Simulation summary

| compound | space group | system | theory | remark | average volume per atom [Å³ per atom] | experiment |
|---|---|---|---|---|---|---|
| tetragonal FeTe | P4/nmm | - | PBE+D3 | - | 20.4 | FeTe (P63/mmc): volume = 17.67 Å³/atom (diffraction) |
| Ba2LuBiO6 | R-3 | - | BEEF-vdW | - | 16.1 | - |
| Rb6TeI2Br2 | C2/m | - | r2SCAN+rVV10 | - | 50.8 | - |
| rhombohedral ordered LaAs<sub>0.8</sub>P<sub>0.2</sub> | R-3m, No. 166 | - | PBEsol | - | 28.1 | - |
| orthorhombic Bi<sub>2</sub>Se<sub>3</sub> | - | - | rVV10 | - | 29.6 | volume = 28.11 Å³/atom (diffraction) |
| Ti4Rh4SnSb3 | P-43m | - | r2SCAN | - | 19.0 | - |
| triclinic Au<sub>8</sub>SnSb<sub>2</sub> | P-1, No. 2 | - | r2SCAN | - | 20.9 | - |
| rhombohedral HfV<sub>3</sub>O<sub>6</sub> | R-3, No. 148 | biaxial ε<sub>∥</sub> = -1.6%, (0001) plane | r2SCAN | - | 11.6 | - |
| hexagonal Ta<sub>3</sub>NbCr<sub>3</sub> | P-6m2, No. 187 | - | r2SCAN | - | 15.4 | - |
| tetragonal PtNiIrAl<sub>3</sub> | P4mm, No. 99 | - | PBEsol | - | 13.2 | - |
| TaNbCr2Mo8 | C2/m | - | N12 | - | 15.1 | - |
| CdHg2Te2Se | Cmc21 | - | r2SCAN | - | 33.3 | - |
| orthorhombic Zr<sub>3</sub>GaN | Cmcm, No. 63 | - | r2SCAN | - | 17.2 | - |
| Y0.7Sc1.3Si2O7 | C2/m | random alloy | r2SCAN | The cell didn't keep the structure that is given, since the atoms of one kind of site moved 0.12 Å together, so its values are those of a distorted form | 12.0 | - |
| tetragonal Ni<sub>2</sub>Pt<sub>9</sub>Zn | P4/mmm, No. 123 | - | r2SCAN | - | 14.4 | - |
| tetragonal Sr<sub>2</sub>LaNi | P4mm, No. 99 | - | LDA | - | 31.5 | - |